Simulation summary

## Ga3In5As8 in Pm
optB88-vdW results
calculated bandgap energy: 0.00 eV

## Ga2CuAuO4(11-20) surface in P-6m2, 4.5 Å thick layer
PBEsol results
surface energy σ: 1.14 J/m^2

## Np2CdLiO8 in Cmm2
r2SCAN+U results
hull distance: 52 meV per atom
D_calc: 7.50 g/cm3

## MoW2Te4Se2 in P3m1
HSE06 with spin–orbit coupling results
intrinsic S at T = 300 K (DOS scattering model): -193 uV/K
intrinsic S at T = 600 K (DOS scattering model): -85 uV/K
intrinsic S at T = 900 K (DOS scattering model): -91 uV/K

## Ga4CoCa2Ge2 in I4/mmm
r²SCAN results
elastic constant C11: 129 GPa
elastic constant C12: 48.0 GPa
elastic constant C13: 42.4 GPa
elastic constant C33: 113 GPa
elastic constant C44: 36.5 GPa
elastic constant C66: 53.0 GPa

## Na2Ti(OH)6 in R-3
r2SCAN+rVV10 results
electron DOS effective mass: 27 m_0
300 K effective density of conduction-band states NC: 3.6e+21 cm^-3
gap to the next-higher conduction band: 0.23 eV
mh: 9.6 m_0
mh* (DOS): 24 m_0
valence-band effective DOS at 300 K: 2.9e+21 cm^-3

## Ni6PdCo2 in C2/m
r2SCAN+rVV10 results
net spin moment: 0.94 μ_B/atom

## magnesium fluoride (110) [P4_2/mnm] deposited on AlInAs2(100) [P-4m2] [zincblende (110)]
r2SCAN+rVV10 results
ideal work of separation (W_sep): 0.426 J/m^2
shortest interatomic distance across the interface: 1.83 Å
interface dipole Δ: 0.235 eV

## hexagonal GaTe in P63/mmc, temperature: 300, grain: 50
Boltzmann equation in r2SCAN+rVV10 results
Tr(κL)/3 at 300 K from DFT (r2SCAN) and the Boltzmann transport equation: 12.44 W/mK
lowest principal lattice thermal conductivity at 300 K from the phonon Boltzmann equation with r2SCAN force constants: 1.77 W/mK
κL anisotropy (max/min) at 300 K from the r²SCAN phonon BTE: 10.02
⟨Γ/ω⟩ (phonon BTE, r2SCAN, 300 K): 0.63 %
Wigner coherence term as a fraction of the total lattice thermal conductivity at 300 K (r2SCAN, Boltzmann transport): 0.30 %
average lattice thermal conductivity at 300 K for a grain size of 50 nm (r2SCAN+rVV10): 4.2 W/mK
measured: GaTe (C2/m): thermal conductivity 8 W/(m K) (single crystal, 300 K, laser flash)

## GaIn6P3As4 in R3m
PBE0 results
calculated bandgap energy: 1.28 eV

## erbium disilicide (ErSi2) in I4_1/amd
r²SCAN results
ratio of absorption cross-section to particle volume for a small sphere suspended in water at wavelengths of 400 to 700 nm: 14 μm²/μm³
ratio of absorption cross-section to particle volume for a small sphere suspended in water at wavelengths of 700 to 1350 nm: 4.0 μm²/μm³

## RhGe4 in P3_121
isotropic Eliashberg theory in r2SCAN results
r2SCAN superconducting transition temperature from isotropic Eliashberg theory: 2.2 K
measured: superconducting temperature 2.5 K (hexagonal)